Task: estimate the r2SCAN, for one domain at 0 K result for LaTiTaO6 (P212121).
Answer: magnitude of the longitudinal piezoelectric coefficient d33 along c 0.0 pC/N

Task: estimate the r2SCAN+rVV10 result for NaCl-type AsZr.
Answer: computed band gap 0.00 eV
Experimentally, AsZr (P63/mmc) has a band gap of 0 eV (metallic, no gap).

Task: estimate the r2SCAN+U result for Mn2O6RuTi (No. 146).
Answer: highest magnetic moment on any atom 4.04 μB, Js 0.86 T and energy of the lowest non-ferromagnetic order relative to the ferromagnetic state 23.8 meV per magnetic atom

Task: estimate the HSE06@PBE result for a sheet of GeTe (Ibam) (2 layers) (remark: doubtful: the step to a band edge, which was taken from another method's bands, may not hold here).
Answer: computed direct band gap 0.631 eV

Task: estimate the GGA-PBE result for NiSi2 (Fm-3m) (at 4 GPa) (remark: without LO-TO splitting).
Answer: maximum zone-center phonon frequency (no LO-TO splitting) 333 cm-1

Task: estimate the GGA-PBEsol result for B2HfV (No. 123).
Answer: formation energy -0.31 eV per atom

Task: estimate the r²SCAN result for Cs2HN3O (No. 62).
Answer: crystal density 3.74 g/cm^3, energy relative to the most stable decomposition products 27 meV per atom and cohesive energy 3.67 eV per atom

Task: estimate the r2SCAN+rVV10 result for Cu2Sb (No. 225).
Answer: crystal density 7.69 g/cm^3, energy relative to the most stable decomposition products 162 meV per atom, cohesive energy 3.51 eV per atom and density of states at the Fermi level 0.35 per eV per atom
Experimentally, Cu2Sb (P4/nmm) has a density of 8.339 g/cm³.